First-principles data

formula	space group	case	theory	result	experiment
orthorhombic Sr3Pd3Zn2	#63	-	r2SCAN meta-GGA	average partial charge on strontium by Bader partitioning 1.30 e; average partial charge on palladium by Bader partitioning -1.23 e; average partial charge on zinc by Bader partitioning -0.11 e	-
tetragonal SrLaZn2	#123	-	r2SCAN meta-GGA	imaginary part of the dielectric constant due to interband transitions at 0.5 eV 68; imaginary part of the dielectric constant due to interband transitions at 0.75 eV 47; imaginary part of the dielectric constant due to interband transitions at 1 eV 35; imaginary part of the dielectric constant due to interband transitions at 1.25 eV 23; imaginary part of the dielectric constant due to interband transitions at 1.5 eV 19; imaginary part of the dielectric constant due to interband transitions at 2 eV 16	-
Mg2GeS4	Pnma	interstitial S, in the growth that favours it most	r2SCAN with HSE06 band edges	defect formation energy at the valence band maximum (q = +4) 0.72 eV; defect formation energy at the valence band maximum (q = +3) 0.40 eV; defect formation energy at the valence band maximum (q = +2) -0.08 eV; defect formation energy at the valence band maximum (q = +1) 0.69 eV; defect formation energy at the valence band maximum (q = 0) 1.48 eV; defect formation energy at the valence band maximum (q = -1) 4.71 eV	-
rhombohedral Zr8C5N3	#166	-	SOGGA	D(E) averaged from about 0.4 eV below to about 0.4 eV above EF 0.238 states/eV per atom	-
trigonal K2BaMnV2O8	#164	-	r2SCAN+U	electron eff. mass (ab plane) 3.2 m₀; electron m* (∥ c) 5.8 m₀	-
tetragonal UAuP2	#139	-	PET-OMat-S (machine-learned potential)	cell volume per atom 17.8 Å^3/atom	-
tetragonal In2Se2S	#109	-	r2SCAN+rVV10 and r2SCAN	αe 0.960; electron polaron binding energy 22 meV; electron polaron mass 0.28 m₀; Frohlich coupling strength for holes 1.79; polaron binding energy Ep (holes) 41 meV; hole polaron effective mass 1.2 m₀	-
rhombohedral KRaY(BO3)2	#160	-	r2SCAN meta-GGA	EFG Vzz (Y) -1.14 ×10²¹ V/m²; asymmetry parameter of the electric field gradient at Y 0.00	-
rhombohedral InSbSeTe2	#160	under 2 GPa pressure	rev-vdW-DF2	reflectance (589 nm) 60.43 %; refractive index n (λ = 589 nm) 4.537; optical constant k at λ = 589 nm 3.900; refractive index n (λ = 193 nm) 1.397; optical constant k at λ = 193 nm 1.641	-
tetragonal Ti3Ni2Ga	#123	-	r2SCAN meta-GGA	D(E) averaged from about 0.2 eV below to about 0.2 eV above EF 0.995 states/eV per atom	-
monoclinic Ca4YO(BO3)3	#8	valence-band holes	r2SCAN + SOC	Seebeck coefficient (1e+18 cm⁻³ doping, 600 K) 757 μV/K; Seebeck coefficient (1e+19 cm⁻³ doping, 600 K) 559 μV/K; Seebeck coefficient (1e+20 cm⁻³ doping, 600 K) 361 μV/K; Seebeck coefficient (1e+21 cm⁻³ doping, 600 K) 165 μV/K	-
AlTaO4	I41md	temperature: 300	r2SCAN meta-GGA	c-axis lattice thermal conductivity at room temperature from the Boltzmann transport equation with r2SCAN 10.49 W/mK	AlTaO4 (C2/m): thermal conductivity = 3.9 W/(m K) (polycrystal, 94.5% dense, 298 K, laser flash with DSC heat capacity)